{"formula": "Al1 Ca4 Si3", "sg": "Pmm2", "xc": "r²SCAN", "Drude plasma frequency [eV]": 2.42, "rms band velocity at the Fermi level [×10⁵ m/s]": 5.07, "ρ0λ product [×10⁻¹⁶ Ω m²]": 44.7, "smallest intraband plasma frequency [eV]": 0.68, "Drude plasma energy (maximum over directions) [eV]": 3.32, "resistivity × MFP along the best axis [×10⁻¹⁶ Ω m²]": 23.4}
{"formula": "Ag4 Hf1 Zn5", "sg": "P4/mmm", "xc": "r²SCAN", "reflection dip wavelength λ_dip [nm]": 450, "reflectance at the dip [%]": 48}
{"formula": "F-43m CdSe(110) on top of P2/c InTaO4(110)", "xc": "r2SCAN+rVV10", "work of separation per unit area [J m-2]": 0.53, "shortest distance across the interface [Å]": 2.22, "interface dipole potential [eV]": -0.01}
{"formula": "wurtzite GaN", "sg": "P63mc", "xc": "r²SCAN", "max. EO coefficient rij [pm/V]": 0.56, "max. electro-optic FOM (n³r) [pm/V]": 7.31, "largest n³r divided by the dielectric constant along the field [pm/V]": 0.69}
{"formula": "Li2 Mg1 S1 Se3 Si1", "sg": "P1", "xc": "optB88-vdW", "heat of formation [eV atom⁻¹]": -1.15}
{"formula": "Pb1 S3 Se2 Zn4", "sg": "R3m", "xc": "HSE06", "computed bandgap energy [eV]": 1.43}
{"formula": "Cu2MgSiTe3S", "sg": "Cm", "case": "(110) surface, ending in half a plane of Mg over Te, from the bulk band edges", "xc": "r2SCAN+rVV10", "E_vac − E_VBM [eV]": 5.35}
{"formula": "Cd5S4Se", "sg": "I-4", "xc": "r²SCAN", "electron effective mass [mₑ]": 0.14}
{"formula": "B2 Cu1 Ir5 Mg2", "sg": "P4/mbm", "xc": "r²SCAN", "n(Ir 5d) per atom summed over filled states": 8.1, "occupied Ir 5d band centre relative to EF [eV]": -3.03, "n(Cu 3d) per atom summed over filled states": 9.6, "occupied Cu 3d band centre relative to EF [eV]": -2.93, "n(B 2p) per atom summed over filled states": 2.6, "occupied B 2p band centre relative to EF [eV]": -5.23}
{"formula": "Lu2 O5 Ti1", "sg": "C2/c", "case": "mobile electrons", "xc": "HSE06 + spin-orbit coupling", "peak τ-scaled power factor σS²/τ at room temperature [×10¹⁰ W/(m K² s)]": 11, "peak τ-scaled power factor σS²/τ at 600 K [×10¹⁰ W/(m K² s)]": 20, "peak τ-scaled power factor σS²/τ at 900 K [×10¹⁰ W/(m K² s)]": 24}
{"formula": "Ag1 La1 O2", "sg": "P63/mmc", "xc": "r²SCAN", "density ρ [g cm⁻³]": 5.95, "E_hull (compound itself excluded from the hull) [meV/atom]": 23, "E_coh [eV atom⁻¹]": 5.49}
{"formula": "1T-PtS2", "sg": "P-3m1", "xc": "r2SCAN+rVV10 shifted to the HSE06 gap", "static index of refraction (electronic only)": 3.74, "high-frequency dielectric constant ε∞": 14.0, "index of refraction at 589 nm": 5.45, "long-wavelength refractive-index anisotropy": 0.569, "589 nm birefringence": 1.177, "E_onset (direct absorption, α = 1/μm) [eV]": 1.62}
{"formula": "Bi1 S6 Sc2 Tl3", "sg": "C2/m", "xc": "r2SCAN + spin-orbit coupling", "valence-band spin splitting [meV]": 0.00, "linear-in-k valence-band spin-splitting parameter [eV Å]": 0.00, "spin splitting ΔCB [meV]": 0.00, "SOC-induced spin-splitting parameter α (conduction band) [eV Å]": 0.00}
{"formula": "CdAlSbSe", "sg": "R3m", "case": "holes", "xc": "HSE06 + spin-orbit coupling", "S (600 K, doping 1e+18 cm⁻³) [μV/K]": 474, "S (600 K, doping 1e+19 cm⁻³) [μV/K]": 282, "S (600 K, doping 1e+20 cm⁻³) [μV/K]": 130, "S (600 K, doping 1e+21 cm⁻³) [μV/K]": 51}
{"formula": "Li2Pd2H3", "sg": "P4/mmm", "xc": "PBEsol", "atomic volume [Å³/atom]": 8.6}
{"formula": "Pt3Sn on Ge(110)", "xc": "r²SCAN", "interfacial energy σ [J m-2]": -0.01}
{"formula": "Mo2S3Te", "case": "sheet", "xc": "HSE06", "remark": "doubtful", "E_vac − E_VBM [eV]": 6.48}
{"formula": "stannite-type Cu2FeGeS4", "xc": "r²SCAN", "ratio of bulk modulus to shear modulus": 2.41, "speed of longitudinal sound waves [km s⁻¹]": 5.45, "shear sound velocity [km s⁻¹]": 2.82, "mean sound velocity vm [km s⁻¹]": 3.15, "Debye temperature [K]": 355, "minimal lattice thermal conductivity (k_min) [W/m·K]": 0.88}
{"formula": "Na1 O6 Rb1 V2", "sg": "C2/c", "xc": "r²SCAN", "dNN(V–O) [Å]": 1.64, "dNN(Na–O) [Å]": 2.37, "dNN(Rb–O) [Å]": 2.81}
{"formula": "Ca1 I6 K1 Sb1", "sg": "P312", "xc": "r2SCAN shifted to the HSE06 gap + spin-orbit coupling", "static index of refraction (electronic only)": 2.20, "high-frequency dielectric constant ε∞": 4.86, "index of refraction at 589 nm": 2.43, "long-wavelength refractive-index anisotropy": 0.026, "589 nm birefringence": 0.050, "Abbe number": 5.3}
{"formula": "Ga2 P4 Sr3", "sg": "Pnnm", "xc": "r2SCAN + spin-orbit coupling", "remark": "The undoped crystal's own electrons and holes change the coefficient by 10 μV/K or more up to 10¹⁹ per cm³ at 900 K, and the second set's often at heavier doping and lower temperature too. Those values hang on the gap, and on giving electrons and holes the same relaxation time. r2SCAN usually makes a gap too narrow. HSE06 gives these bands a gap of 1.20 eV", "ratio of electrical conductivity to relaxation time at 600 K without doping [×10¹⁸ per Ω m s]": 0.0037, "ratio of electrical conductivity to relaxation time at 900 K without doping [×10¹⁸ per Ω m s]": 0.084}
{"formula": "F4 Sn1", "sg": "I4/mmm", "case": "Li at an interstitial site, under the most favorable growth conditions for the defect", "xc": "r2SCAN+rVV10 with HSE06 band edges", "remark": "further charges may be stable", "ΔHf (EF = E_VBM + Eg/2) [eV]": -0.88}
{"formula": "monoclinic ZrO2", "case": "Si-Mg pair (Si_Zr–Mg_Zr)", "xc": "HSE06", "remark": "the host may rearrange around Mg_Zr–Si_Zr(0)", "net spin moment at charge 0 [μB]": 0}
{"formula": "R-3c Al2O3(01-12) covered by R-3c Ga2O3(01-12), lattice match 2", "xc": "r2SCAN+rVV10 with HSE06 band edges", "remark": "this method missed its lab check", "valence band offset of Ga2O3 with respect to Al2O3 [eV]": 0.36, "conduction band offset of Ga2O3 with respect to Al2O3 [eV]": -3.20, "observed": "the interface of Ga2O3 with Al2O3: valence band offset 0.07 eV (Ga2O3's edge is the higher, film, Al2O3 by ALD, type I, error 0.20 eV, XPS), conduction band offset 1.65 eV (Al2O3's edge is the higher, film on (-201) Ga2O3, XPS)"}
{"formula": "Ca2 Mg1 O3", "sg": "P-3m1", "xc": "a hybrid's calculation of manganese's light (HSE06 ΔSCF on r2SCAN+U's structure, scaled to measurement)", "emission energy Eem of Mn²⁺ [eV]": 1.822}
{"formula": "F12 H2 Li1 Na1 Ti2", "sg": "C2/c", "xc": "HSE06", "computed bandgap energy [eV]": 6.88}
{"formula": "Ba2 Mg1 O1 Sr1", "sg": "P4/mmm", "xc": "r2SCAN+rVV10", "resistivity–mean free path product along the worst axis [×10⁻¹⁶ Ω m²]": 64.8}
{"formula": "Ag2 Cu1 F6", "sg": "P21/c", "xc": "r²SCAN", "heat of formation [eV atom⁻¹]": -1.46}
{"formula": "C3H6Cl4N3O2P3", "sg": "Cmc21", "xc": "r2SCAN+rVV10", "n(O 2p) per atom summed over filled states": 4.8, "centroid of the occupied O 2p PDOS (E_VBM = 0) [eV]": -3.79, "n(N 2p) per atom summed over filled states": 4.4, "centroid of the occupied N 2p PDOS (E_VBM = 0) [eV]": -2.56, "n(Cl 3p) per atom summed over filled states": 5.2, "centroid of the occupied Cl 3p PDOS (E_VBM = 0) [eV]": -2.52}
{"formula": "Au5 La5 Pd2", "sg": "C2/m", "xc": "r²SCAN", "PDOS(EF) of lanthanum 5d orbitals per eV per atom of La": 0.86, "PDOS(EF) of lanthanum 4f orbitals per eV per atom of La": 0.096, "PDOS(EF) of palladium 4d orbitals per eV per atom of Pd": 0.10, "PDOS(EF) of gold 5d orbitals per eV per atom of Au": 0.053}
{"formula": "KOs(PO4)2", "sg": "R-3", "case": "189Os Mössbauer spectrum", "xc": "r²SCAN", "osmium isomer shift δIS (rel. to Ir-189 source) [mm/s]": 0.25}
{"formula": "P63/mmc Ti2GaC(0001)/P-3m1 Ge2Sb2Te5(0001) contact", "xc": "r2SCAN+rVV10 with HSE06 band edges", "remark": "this method failed a lab check: a barrier's change between two metals on one substrate", "n-type barrier height [eV]": -0.0993, "p-type barrier height [eV]": 0.432}